Calculated properties

Q: What does r2SCAN meta-GGA give for cubic AlF$_{3}$ (Pm$\bar{3}$m, #221)?
A: The elastic constant (C11) is 324 GPa, the elastic constant (C12) is 42.6 GPa and the elastic constant (C44) is 59.2 GPa.

Q: What does RPBE give for orthorhombic CaTa$_{2}$O$_{6}$ (Pnma, #62) (remark: of the electrons alone, at long wavelengths)?
A: The refractive index is 2.20 and the birefringence is 0.216.

Q: What does r2SCAN meta-GGA give for rhombohedral KCdAsO$_{4}$ (R$\bar{3}$, #148)?
A: The elastic constant (C11) is 96.3 GPa, the elastic constant (C12) is 45.5 GPa, the elastic constant (C13) is 36.1 GPa, the elastic constant (C33) is 107 GPa, the elastic constant (C44) is 15.4 GPa and the elastic constant (C14) is 2.7 GPa.

Q: What does HSE06 hybrid DFT give for Zn 2p3/2 core electrons in triclinic ZnV$_{3}$O$_{7}$ (P$\bar{1}$, #2)?
A: The binding energy from the valence band top is 1017.06 eV.

Q: What does r2SCAN meta-GGA give for hexagonal AcFePdH$_{6}$ (P$\bar{6}$m2, #187)?
A: The nearest neighbours (Fe–H) is 1.67 Å, the nearest neighbours (Pd–H) is 1.84 Å and the nearest neighbours (Ac–H) is 2.65 Å.

Q: What does SevenNet-l3i5 (machine-learned potential) give for tetragonal HgZrPd (P4/nmm, #129)?
A: The elastic constant C44 is 15.09 GPa, the Poisson's ratio (Hill average) is 0.376, the longitudinal speed of sound in a polycrystal is 2.931 km/s, the transverse speed of sound in a polycrystal is 1.309 km/s and the elastic Debye temperature is 160.2 K.

Q: What does MS1 give for tetragonal ScMnAu$_{2}$ (P4/mmm, #123) (lattice parameters set to ScMnPt$_{2}$ values)?
A: The magnetic moment is 0.85 μB/atom.

Task: estimate the r2SCAN+rVV10 result for Ba2Ti3S8 (C2/m).
Answer: elastic constant (C44) 23.1 GPa, elastic constant (C55) 31.3 GPa, elastic constant (C66) -0.2 GPa, elastic constant (C15) 1.3 GPa, elastic constant (C25) 6.2 GPa and elastic constant (C35) 4.4 GPa

Q: What does r2SCAN meta-GGA give for monoclinic ordered Na$_{0.5}$Li$_{1.5}$BeTeS (Cm, #8)?
A: The electron effective mass is 0.51 m_e.

Q: What does r2SCAN and r2SCAN+rVV10 give for triclinic NbSeO$_{5}$ (P1, #1)?
A: The static dielectric constant is 22.6.

Q: What does PBEsol+SOC give for Ni2SbTe2 (P63/mmc)?
A: The resistivity at 300 K is 21.0 μΩ cm.

Q: What does DFT-LDA give for substitutional Pb on the Ta site in L12 TaRh$_{3}$ (Pm$\bar{3}$m, #221) (1 in every 8 substituted)?
A: The density of states within about 0.4 eV of the Fermi level is 0.685 states/eV per atom.

Task: estimate the r2SCAN+rVV10 shifted to the HSE06 gap result for monoclinic RbCrP$_{2}$Se$_{5}$S$_{2}$ (C2, #5).
Answer: calculated onset above band gap 0.08 eV, onset of direct absorption at 10 per μm 2.90 eV, direct absorption at 589 nm 0.00 per μm and efficiency of an ideal solar cell 0.5 μm thick by direct absorption 10.5 %

Task: estimate the r2SCAN meta-GGA result for orthorhombic Fe$_{2}$Pd (010) (Immm, #71).
Answer: surface energy 2.02 J/m2

Q: What does r2SCAN+rVV10 give for bobierrite (Mg$_{3}$(PO$_{4}$)$_{2}$·8H$_{2}$O)?
A: The hole mass (at 5° from a) is 13 m_e and the hole mass (at 5° from the normal to the ab plane) is 31 m_e.

Q: What does r2SCAN+rVV10 give for tetragonal AuGaTe$_{2}$ (I$\bar{4}$2d, #122)?
A: The states at Fermi level with spin-orbit coupling is 0.001 per eV per atom.

Task: estimate the r2SCAN+rVV10 result for AuGeTe (P21/c).
Answer: plasma frequency 3.62 eV, rms Fermi velocity 6.14 ×10⁵ m/s, resistivity times mean free path 25.3 ×10⁻¹⁶ Ω m², lowest plasma frequency 1.71 eV, highest plasma frequency 4.34 eV and resistivity times mean free path along best axis 17.8 ×10⁻¹⁶ Ω m²

Q: What does HSE06 hybrid DFT give for cubic Ba$_{2}$AgSb (Fm$\bar{3}$m, #225)?
A: The calculated least direct gap is 0.90 eV, the calculated band gap with spin-orbit coupling is 0.47 eV and the calculated least direct gap with spin-orbit coupling is 0.89 eV.

Task: estimate the r2SCAN meta-GGA result for monoclinic CsCO$_{2}$N$_{5}$ (C2/c, #15).
Answer: volume 15.7 Å³/atom
Experimentally, CsCO2N5 (C2/c) has a volume of 15.26 Å³/atom (100 K, diffraction).

Q: What does r2SCAN meta-GGA give for tetragonal ordered VMnFeGe$_{0.5}$Si$_{0.5}$ (P$\bar{4}$m2, #115)?
A: The plasma frequency is 0.78 eV, the rms Fermi velocity is 2.02 ×10⁵ m/s, the resistivity times mean free path is 180 ×10⁻¹⁶ Ω m², the lowest plasma frequency is 0.77 eV, the highest plasma frequency is 0.80 eV and the resistivity times mean free path along best axis is 174 ×10⁻¹⁶ Ω m².

Task: estimate the DFT (PBEsol) result for monoclinic CsLiSnBr$_{4}$Cl$_{2}$ (C2, #5) (-3% biaxial (001) strain at constant perpendicular cell length).
Answer: energy relative to the unstrained cell 6.351 meV/atom and mean in-plane stress, positive in tension -1.056 GPa

Q: What does r2SCAN meta-GGA give for tetragonal Y$_{4}$LaAl$_{5}$ (P4/mmm, #123)?
A: The density is 4.314 g/cm³, the mean distance to the nearest neighbour is 3.136 Å, the lattice constant a is 3.646 Å, the lattice constant c is 18.23 Å and the mean distance from the La site to its 8 nearest neighbours is 3.301 Å.

Q: What does r2SCAN meta-GGA give for rhombohedral Ni$_{2}$RuPtAl$_{4}$ (R$\bar{3}$m, #166)?
A: The states at the Fermi level is 0.64 per eV per atom.

Q: What does r2SCAN meta-GGA give for hexagonal BaAg$_{4}$In$_{6}$ (P$\bar{6}$m2, #187)?
A: The unscreened plasma energy of free electrons is 4.50 eV, the least unscreened plasma energy over polarisations is 4.15 eV, the lowest plasmon is 10.17 eV, the plasmonic quality −ε1/ε2 at 633 nm is 0.74, the sunlight absorbed by an opaque piece is 25 % and the daylight through a 10 nm film is 19 %.